First-principles data

crystal, space group, system, experiment, theory, remark, result
ThGa2, I41/amd, -, -, r2SCAN+rVV10, -, density 9.37 g/cc; formation energy ΔEcp relative to the most competing phases -102 meV/atom; atomisation energy per atom 4.89 eV per atom; N(EF) 0.12 per eV per atom
RbCuTe, P63/mmc, -, -, GGA-PBEsol, -, isochoric thermal pressure coefficient γV at room temperature calculated with PBEsol 1.86 MPa/K; adiabatic dT/dP at room temperature (DFT-PBEsol) 14.1 K/GPa
ordered InSe0.5S0.5, -, "two-dimensional crystal, two layers, turned 180°, Se over a hollow", -, PBE+D2, -, computed direct band gap 1.208 eV
BiAs9Te6, R3m, -, -, r2SCAN+rVV10, -, magnetic moment per atom 0.00 Bohr magnetons per atom
KNa3Cl4, Pm-3m, -, -, r2SCAN+rVV10, -, computed energy band gap 5.59 eV
beta-Sn, -, -, volume = 27.05 Å³/atom (diffraction), GGA-PBEsol, -, average volume per atom 26.9 Å³ per atom
PtPd2Ni3Si3, Amm2, +1.12% shear strain between [010] and [001], -, GGA-PBE, -, computed energy band gap 0.00 eV
Hf2Nb3, Fmmm, +0.75% biaxial strain in the (100) plane, -, PET-OMat-S (machine-learned potential), -, energy difference ΔE with respect to the unstrained lattice 0.798 meV/atom; half-trace of the in-plane stress tensor (compression negative) 0.836 GPa
Cs4UO5, I4, -, -, GGA-PBEsol, -, formation energy -2.21 eV per atom
LiCo2O4, P2/m, -, -, r²SCAN, -, computed energy band gap 0.00 eV
LuRh3, Pm-3m, -, -, GGA-PBEsol, -, bulk resistivity at room temperature 15.7 uOhm cm
KAlTiO4, Pna21, -, -, r²SCAN, -, density 2.65 g/cc; formation energy ΔEcp relative to the most competing phases 21 meV/atom; atomisation energy per atom 5.97 eV per atom
TiSiC2, P-4m2, -3% biaxial strain in the (110) plane, -, GW (G0W0 from PBE), -, computed energy band gap 0.72 eV
Tl3AlF6, Fm-3m, -, -, r²SCAN, -, density 7.21 g/cc; formation energy ΔEcp relative to the most competing phases 17 meV/atom; atomisation energy per atom 4.22 eV per atom
CsLi4Cl5, Pmc21, -, -, "r2SCAN, of the electrons alone, at long wavelengths", -, n 1.576; birefringence 0.007
RbTlSeO3, P-3m1, -, -, r²SCAN, -, density 5.44 g/cc; formation energy ΔEcp relative to the most competing phases -1 meV/atom; atomisation energy per atom 3.55 eV per atom
Ga3P2Sb, Imm2, -, "Ga3P2Sb (alloy, F-43m): highest zone-centre phonon = 335 cm⁻¹ (film, Raman scattering)", GGA-PBEsol, without LO-TO splitting, highest phonon wavenumber at q = 0 (without LO–TO splitting) 362 cm-1
Na2Fe(SO4)2, P-1, -, -, r²SCAN, -, formation energy -1.72 eV per atom
Rb2HfS3, C2/m, -, -, GGA-PBE, -, density 3.50 g/cc; formation energy ΔEcp relative to the most competing phases -133 meV/atom; atomisation energy per atom 4.29 eV per atom
AlB2-type YB2, P6/mmm, -, volume = 11.98 Å³/atom (diffraction), DFT-LDA, -, average volume per atom 11.5 Å³ per atom
ZnTe, -, -, "hole mass = 0.68 m_e (zincblende, 300 K), shear modulus = 23.4 GPa, Young's modulus = 60 GPa (polycrystal, 298 K), C11 = 71.3 GPa (300 K), C12 = 40.78 GPa (cubic, single crystal, 298 K)", GGA-PBEsol, -, hole effective mass (harmonic mean over directions) 0.182 m₀; modulus of rigidity (Hill average) 24.17 GPa; Hill Young's modulus EH 62.56 GPa; elastic stiffness constant C11 71.49 GPa; elastic stiffness constant C12 40.13 GPa
4H-Ag, P6_3/mmc, -, -, LDA+SOC, -, density of states within about 0.2 eV of the Fermi energy 0.270 states/eV per atom; average Fermi velocity 13.62 10⁵ m/s
SmOs2Si2, I4/mmm, interstitial H, -, r²SCAN, 4f moments left out, H binding energy (one added atom) -0.07 eV; ΔV_rel(H_i) 1.9 Å^3; change in total cell magnetisation on addition of one hydrogen atom 0.00 μ_B
Nb2O5, I-4, -, "Nb2O5 (phase not stated): formation enthalpy = -455.2 kcal/mol (298 K, combustion calorimetry)", r²SCAN, -, formation energy -2.88 eV per atom
MgTi4C2S, P-6m2, -, -, r²SCAN, -, average volume per atom 14.0 Å³ per atom
BiGaWO6, P312, -, -, r²SCAN, -, density 8.13 g/cc; formation energy ΔEcp relative to the most competing phases 58 meV/atom; atomisation energy per atom 5.31 eV per atom
K2PdS2, Immm, -, -, optB86b-vdW, -, density 3.48 g/cc; formation energy ΔEcp relative to the most competing phases -79 meV/atom
CuGaAl, P4mm, -, -, r²SCAN, -, average volume per atom 15.2 Å³ per atom
ordered Cd0.5Hg0.5S, P-4m2, -2.25% biaxial strain in the (001) plane, -, GGA-PBE, -, energy difference ΔE with respect to the unstrained lattice 3.976 meV/atom; half-trace of the in-plane stress tensor (compression negative) -1.043 GPa
InGeTe, P-3m1, "temperature: 600, doping: 20", -, a constant relaxation time in r2SCAN with spin-orbit coupling, -, "thermopower at 600 K for electron doping of 10²⁰ cm⁻³ within the constant scattering time approximation -67 μV/K; S (p-type, 10²⁰ cm⁻³, 600 K, constant τ) 94 μV/K"
KSbKr2F6, Fm-3m, -, -, r²SCAN, -, density 3.55 g/cc; formation energy ΔEcp relative to the most competing phases 22 meV/atom; atomisation energy per atom 3.07 eV per atom
Li4PdCd3, I4/mmm, -, -, r²SCAN, -, density 5.99 g/cc; formation energy ΔEcp relative to the most competing phases 38 meV/atom; atomisation energy per atom 1.99 eV per atom; N(EF) 0.34 per eV per atom